Computed values

With DFT (r2SCAN), we obtain for Cs$_4$CaHg$_3$F$_{12}$ (Im-3m) a theoretical bandgap of 2.03 eV.
With r²SCAN+rVV10, we obtain for C$_{12}$H$_9$ClN$_2$S (P-1) a theoretical bandgap of 3.06 eV.
With DFT (r2SCAN), we obtain for Mg2Cu4Au3 (C2/m) a theoretical bandgap of 0.00 eV.
With DFT (r2SCAN), we obtain for LuCu3S3 (R-3) a theoretical bandgap of 1.70 eV. Experiment gives LuCu3S3 (trigonal, P-3) a band gap of 1.5 eV (thermal gap from conductivity).
With DFT (r2SCAN), we obtain for Rb$_2$CdSnBr$_6$ (R3) a theoretical bandgap of 1.88 eV.
Calculations on Ca$_5$La$_2$O$_8$ (Immm) with hybrid DFT (HSE06) yield a theoretical bandgap of 4.13 eV.
Calculations on PdPt$_2$Cu$_6$ (R-3m) with DFT (r2SCAN) yield a theoretical bandgap of 0.00 eV.
With HISS, we obtain for CsKClI (R3m) a theoretical bandgap of 5.23 eV.
With hybrid DFT (HSE06), we obtain for ordered Cd$_{0.8}$Zn$_{0.2}$S (R3m) a theoretical bandgap of 2.20 eV.
Calculations on N (P42/mnm) (at 2 GPa) with DD-RSH-CAM yield a theoretical bandgap of 13.24 eV. Experimentally, N2 (Pa-3) has an optical gap of 8.5 eV (film, 6 K, VUV absorption).
With SCAN+rVV10, we obtain for the (100) surface of CaPdBN (P4/nmm) (9.3-Å-thick slab) (remark: doubtful: the gap is so narrow that the bands may be crossed or inverted) a theoretical bandgap of 0.08 eV.
With hybrid DFT (HSE06), we obtain for SiGe (Pmma) (+1.5% biaxial strain in the (010) plane) a theoretical bandgap of 0.83 eV. In experiments on Si0.5Ge0.5 (alloy, amorphous), the optical gap is 1.45 eV (film, hydrogenated a-Si,Ge:H, about 50 at.% Ge, glow discharge, Tauc plot).
With hybrid DFT (HSE06), we obtain for Na$_2$Y$_2$SnS$_6$ (C2/m) a theoretical bandgap of 2.35 eV.
Calculations on SrLa$_5$F$_{17}$ (P1) with hybrid DFT (HSE06) yield a theoretical bandgap of 8.88 eV.
Calculations on Mo2Sn3Si (Fmm2) with hybrid DFT (HSE06) yield a theoretical bandgap of 0.00 eV.
With hybrid DFT (HSE06), we obtain for BeGeN2 (P41212) a theoretical bandgap of 4.94 eV. Measurements on BeGeN2 (Pmc21) find a band gap of 4.9 eV (powder, diffuse reflectance).
With hybrid DFT (HSE06), we obtain for LaTaO4 (P2/c) a theoretical bandgap of 5.69 eV.
Calculations on ordered Hf$_{0.2}$Zr$_{0.8}$N (R-3m) with DFT (PBEsol) yield a theoretical bandgap of 0.00 eV.
Calculations on a random solid solution of Bi$_{1.25}$As$_{0.75}$S$_3$ (Pnma) with hybrid DFT (HSE06) yield a theoretical bandgap of 2.16 eV.
Calculations on InMnGaF6 (P312) with hybrid DFT (HSE06) (remark: doubtful: two programs disagree under PBEsol) yield a theoretical bandgap of 4.53 eV.
With hybrid DFT (HSE06), we obtain for Ag2BeSnSe4 (I-4) a theoretical bandgap of 1.43 eV.
Calculations on ScPdB (Fmmm) with DFT (r2SCAN) yield a theoretical bandgap of 0.00 eV.
With hybrid DFT (HSE06), we obtain for Ag$_2$SnF$_6$ (P4$_2$/mnm) a theoretical bandgap of 3.24 eV.
Calculations on TaFe$_6$P$_4$ (P-6m2) with DFT (r2SCAN) yield a theoretical bandgap of 0.00 eV.